Simulation summary

r2SCAN gives NaInSe2 [P-6m2] an atomic volume of 26 Å³/atom. As measured, NaInSe2 (R-3m) has a volume of 23.79 Å³/atom (diffraction). HSE06 predicts that a random alloy of HfS0.222Se1.778 [P-3m1] has a calculated band-gap energy of 1.2 eV. PBEsol predicts that the barium iridium oxide Ba2Ir3O8 [C2/m] has a lowest ω_opt(Γ) (< 0 if imaginary) of 91.55 cm-1. r2SCAN gives the strontium aluminum silicide SrAlSi [P-6m2] a B_0 of 56 GPa. HSE06 gives La1 N2 O1 Ta1 [I212121] a calculated band-gap energy of 1.8 eV. As measured, La1 N2 O1 Ta1 (monoclinic perovskite, C2/m) has a band gap of 1.95 eV (powder, UV-vis diffuse reflectance). r2SCAN predicts that the calcium platinum oxide Ca2PtO4 [Cmmm] (T = 600 K) has an intragrain lattice thermal conductivity along a for a grain size of 100 nm of 4.5 W/m·K, a lattice thermal conductivity along the b axis within a single 100 nm grain of 4.0 W/m·K and a lattice thermal conductivity along the c axis within a single 100 nm grain of 14 W/m·K. PBEsol predicts that the aluminum niobium oxide AlNbO4 [I-4m2] has a lowest ω_opt(Γ) (< 0 if imaginary) of 168.9 cm-1, a lattice thermal conductivity at 300 K, averaged over x, y and z of 14.14 W/m·K, a basal-plane (⊥ c) lattice thermal conductivity at T = 300 K of 16.64 W/m·K, a κ_L along the c axis at 300 K of 9.157 W/m·K, an orientation-averaged phonon thermal conductivity at 300 K for isotopically pure material of 14.15 W/m·K and an orientationally averaged electronic relative permittivity ε_r,∞ of 4.991. When AlNbO4 (C2/m) is measured, the thermal conductivity is 2 W/(m K) (polycrystal, 90.6% dense, 298 K, laser flash with DSC heat capacity). r2SCAN + spin-orbit coupling predicts that the Nb-Fe-Ru-Zn compound NbFeRuZn [I-4m2] has a m_orb(Ru) for M ∥ a of -0.005 μ_B. r2SCAN predicts that the Ba-Ca-Y-Pd compound BaCa2YPd [P4/mmm] has a reflectance (λ = 450 nm) of 57 %, a reflectance (λ = 550 nm) of 56 %, a reflectance (λ = 633 nm) of 55 % and a reflectance (λ = 650 nm) of 55 %. r2SCAN gives the nickel chromium titanium sulfide NiCrTiS4 [Imma] a u_rms(Ni) along a at 298 K of 0.078 angstrom, a root-mean-square displacement of nickel atoms along b at 298 K of 0.084 angstrom, a u_rms,∥c(Ni, 298 K) of 0.095 angstrom, a u_rms(Cr) along a at 298 K of 0.077 angstrom, a root-mean-square displacement of chromium atoms along b at 298 K of 0.072 angstrom and a u_rms,∥c(Cr, 298 K) of 0.083 angstrom. r2SCAN gives the 189Os Mössbauer spectrum of Cu2ZnOsO6 [C2/c] an Os Mössbauer isomer shift with respect to the ¹⁸⁹Ir source of -1.58 mm/s. r2SCAN predicts that Bi4NiS7 [C2/m] has an E_above_hull of 28 meV per atom, an E_coh per atom of 3.28 eV per atom, a density of 6.43 g cm⁻³ and a heat of formation with spin-orbit effects included of -0.303 eV per atom. r2SCAN gives the Ta-Rh-Zn compound TaRh6Zn5 [Cmmm] a zz component of the Ta electric-field-gradient tensor in its principal axis system of -1.19 ×10²¹ V/m², an asymmetry parameter of the electric field gradient at Ta of 0.13, a magnitude of C_Q(Ta) of 91.4 MHz and a highest Ta NQR frequency of 19.5 MHz. HSE06 predicts that the rhodium tantalum oxide RhTaO4 [I41md] has a calculated direct band gap of 2.75 eV, a density of 8.65 g cm⁻³ and an E_hull (compound itself excluded from the hull) of 10 meV per atom. r2SCAN+rVV10 gives C6H9BrN2O6P2 [P-1] a B_0 of 20 GPa. r2SCAN gives Sr2MgPt2Sn3 [Cm] a B_0 of 59 GPa.